First-principles data

With DFT-PBEsol, we obtain for cubic Laves phase CaPt2 a mean atomic volume of 18.3 Å³/atom.

With DFT-PBEsol, we obtain for Sc2GaN3 in I4/mmm a compression modulus of 211 GPa.

With DFT-PBE, we obtain for hexagonal Nb2BP in P6_3/mmc, No. 194 a calculated energy gap of 0.00 eV.

With r²SCAN with independent particles and HSE06's gap, at 157 nm, we obtain for monoclinic lithium metasilicate in C2/m, No. 12 (gap: HSE06, wavelength: 157, thickness: 500) a sub-direct-gap refractive index n(157 nm) of 1.91 and a double refraction at 157 nm (if that is longer than the direct-gap wavelength) of 0.023.

When Ag2O (Pn-3m) at ambient pressure is measured, the volume is 17.98 Å³/atom (diffraction). With DFT-PBEsol, we obtain for cuprite-type silver oxide (pressure: 12 GPa) a mean atomic volume of 15.6 Å³/atom.

In experiments on AlN (P63mc), the electron mobility is 425 cm²/(V s), the electron mobility is 426 cm²/(V s) and the hole mobility is 14 cm²/(V s) (wurtzite, 300 K, intrinsic). Calculations on wurtzite AlN in P63mc with PBEsol on HSE06 bands + SOC yield an electron mobility averaged over all directions at 300 K of 793.5 cm²/(V s), an in-plane (basal) electron mobility at 300 K of 916.1 cm²/(V s), an electron mobility μe in the c direction at 300 K of 548.4 cm²/(V s), an average electron mobility μe parallel to the strain plane at 300 K of 732.2 cm²/(V s), an electron mobility μe normal to the strain plane at 300 K of 916.1 cm²/(V s) and an isotropically averaged hole mobility (T = 300 K) of 69.20 cm²/(V s).

With DFT-r2SCAN, we obtain for hexagonal Rh4Be7 in P-6m2, No. 187 a mean atomic volume of 10.2 Å³/atom.

Calculations on hexagonal LaPdTl in P-62m, No. 189 with PBEsol with the coupling to phonons yield a linear specific heat coefficient of 10.22 mJ/(mol K²).